Calculated properties

Ta2MnSe4 (C2/m) by r²SCAN => average on-site IFC (Mn) 58 N/m, average on-site IFC (Ta) 231 N/m, average on-site IFC (Se) 148 N/m
inverse perovskite InSc3N, -3.6% [110] uniaxial strain by HSE => computed energy band gap 0.00 eV
AuCa2Sr (Cmcm) by r²SCAN => volume scaling exponent of the magnetic moment -2.34, bulk modulus 22.3 GPa
Cu13Pd2 (P-1) by r²SCAN => maximum first-shell bond length around copper 2.695 Å
PtNiCaSi2 (I-4m2) by r²SCAN => electric field gradient Vzz at Ca -0.72 ×10²¹ V/m², electric field gradient asymmetry η at the calcium nucleus 0.00, absolute value of the nuclear quadrupole coupling constant of calcium 0.710 MHz, highest zero-field quadrupole resonance frequency of the Ca nuclei 0.152 MHz, electric field gradient Vzz at Ni 0.48 ×10²¹ V/m², electric field gradient asymmetry η at the nickel nucleus 0.00
huntite-type erbium aluminium borate by r²SCAN (remark: signs depend on the cell's orientation) => lattice-mediated part of the Pockels coefficient r11 -0.65 pm/V, lattice-mediated part of the Pockels coefficient r41 -0.11 pm/V
Ba4OBr6 (P63mc), evaluated at temperature T = 300 K by r2SCAN+rVV10 => third- to second-order force ratio F3/F2 in percent at classical thermal displacements 22, percent of heat-carrying phonon scattering due to four-phonon processes 12, percent of lattice heat conduction due to interband phonon tunneling 23
LaAgLi2Cl6 (R3) by HSE => computed energy band gap 5.35 eV
(10-11)-oriented In4Sr2Ba3 surface (P-3m1), t_film = 18.4 Å by HSE (remark: doubtful: it includes the strain energy of another functional's geometry) => surface formation energy 0.49 J/m^2
MnP-type rhodium monoarsenide by r²SCAN => cell volume per atom 15.6 Å^3/atom [experiment: volume 15.09 Å³/atom (diffraction)]
Ti3C2N (Immm), neutral vacant Ti site (Va_Ti), Wyckoff position 4i (0, 0, 0.33), Ti-rich limit by r²SCAN => formation energy E_f 6.58 eV
AgPd5As2 (Immm) by r²SCAN => shortest Pd–As distance 2.43 Å, shortest Pd–Ag distance 2.87 Å
AlCr2VO6 (R3) by r2SCAN+U => number of electrons in occupied 2p states per O atom 5.1, oxygen 2p band centre (filled states only, valence band top at zero) -4.45 eV
Ga4Ti2Tm (I4/mmm) by r²SCAN => stiffness matrix element C11 198 GPa, stiffness matrix element C12 85.2 GPa, stiffness matrix element C13 52.9 GPa, stiffness matrix element C33 174 GPa, stiffness matrix element C44 52.5 GPa, stiffness matrix element C66 103 GPa
Sc2Si (Pnma) by r²SCAN => net spin moment 0.61 Bohr magnetons per atom
AlBa3S4Cl (Pnma) by r2SCAN+rVV10 => cell volume per atom 27.4 Å^3/atom [experiment: volume 27.31 Å³/atom (296 K, diffraction)]
HfCrSi (P4/nmm) by r²SCAN => intraband plasma frequency 3.40 eV, Fermi-surface rms average of vF 4.29 ×10⁵ m/s, figure of merit ρ0λ 19.1 ×10⁻¹⁶ Ω m², lowest Drude plasma frequency 1.99 eV, maximum plasma frequency 3.92 eV, resistivity × MFP along the best axis 14.5 ×10⁻¹⁶ Ω m²
orthorhombic YCuS2(101) on tetragonal TmOI(001) by r2SCAN+rVV10 with HSE06 band edges (remark: 4f levels left out) => valence band offset ΔEv (positive if lower in TmOI) 0.76 eV, conduction band offset ΔEc (positive if lower in TmOI) -0.61 eV
lanthanum yttriate (R3) by GGA-PBEsol => formation energy from the elements -3.55 eV per atom
Mg3Pt3Zn2 (Immm) by MS1 (remark: doubtful: it includes the strain energy of another functional's geometry) => formation energy from the elements -0.70 eV per atom
Ta5Ga3 (I4/mcm) by r²SCAN => average on-site IFC (Ta) 200 N/m, average on-site IFC (Ga) 185 N/m
Sc2Te3 (C2/m), holes by HSE06 with spin–orbit coupling => 900 K Seebeck coefficient when doped to 1e+18 carriers per cubic centimeter 9 uV/K, 900 K Seebeck coefficient when doped to 1e+19 carriers per cubic centimeter 86 uV/K, 900 K Seebeck coefficient when doped to 1e+20 carriers per cubic centimeter 138 uV/K
interface between Zn and AlGaN2(10-10) by r2SCAN with HSE06 band edges (remark: this method failed its lab check) => n-type SBH 1.99 eV, p-type SBH 2.20 eV
TaOBrCl2 (C2/m) by r2SCAN+rVV10 => absolute value of the nuclear quadrupole coupling constant of oxygen 0.404 MHz, highest zero-field quadrupole resonance frequency of the O nuclei 0.118 MHz, electric field gradient Vzz at Br 17.3 ×10²¹ V/m², electric field gradient asymmetry η at the bromine nucleus 0.68, absolute value of the nuclear quadrupole coupling constant of bromine 129 MHz, highest zero-field quadrupole resonance frequency of the Br nuclei 69.5 MHz
Ni5Mo (Cmmm) by GGA-PBEsol => bulk modulus B0 244 GPa
amorphous Si84Al10B6 oxide by r2SCAN+rVV10 (remark: a learned potential made the glass) => optical dielectric constant 2.18, static dielectric constant κ 4.03
monoclinic TiO(20-1)/tetragonal BaNb4O6(001) by r2SCAN+rVV10 => work of separation W_sep 2.85 J/m^2, minimum distance across the interface d_min 2.04 Å, contact potential -0.32 eV
CdGaSbSe (R3m) by r2SCAN with spin–orbit coupling (remark: The undoped crystal's own electrons and holes change the coefficient by 10 μV/K or more up to 10¹⁸ per cm³ at 600 K and up to 10¹⁸ at 900 K, and the second set's often at heavier doping and lower temperature too. Those values hang on the gap, and on giving electrons and holes the same relaxation time. r2SCAN usually makes a gap too narrow. HSE06 gives these bands a gap of 0.74 eV) => undoped electrical conductivity over relaxation time at 300 K 0.00013 ×10¹⁸ per Ω m s, undoped electrical conductivity over relaxation time at 600 K 0.025 ×10¹⁸ per Ω m s, undoped electrical conductivity over relaxation time at 900 K 0.19 ×10¹⁸ per Ω m s
MnSnP2O8 (P21/m) by HSE => computed direct band gap 3.03 eV, computed band gap with SOC 3.03 eV
Ca2LaMn4AmO12 (Pm) by HSE => computed energy band gap 0.00 eV
HfCaSb2 (R3m) by r2SCAN+rVV10 => absolute value of the nuclear quadrupole coupling constant of hafnium 636 MHz, highest zero-field quadrupole resonance frequency of the Hf nuclei 136 MHz
Mg4TeSe2S (P-4m2) by r2SCAN+rVV10 => hole effective mass mh* in the (001) plane 0.49 m_0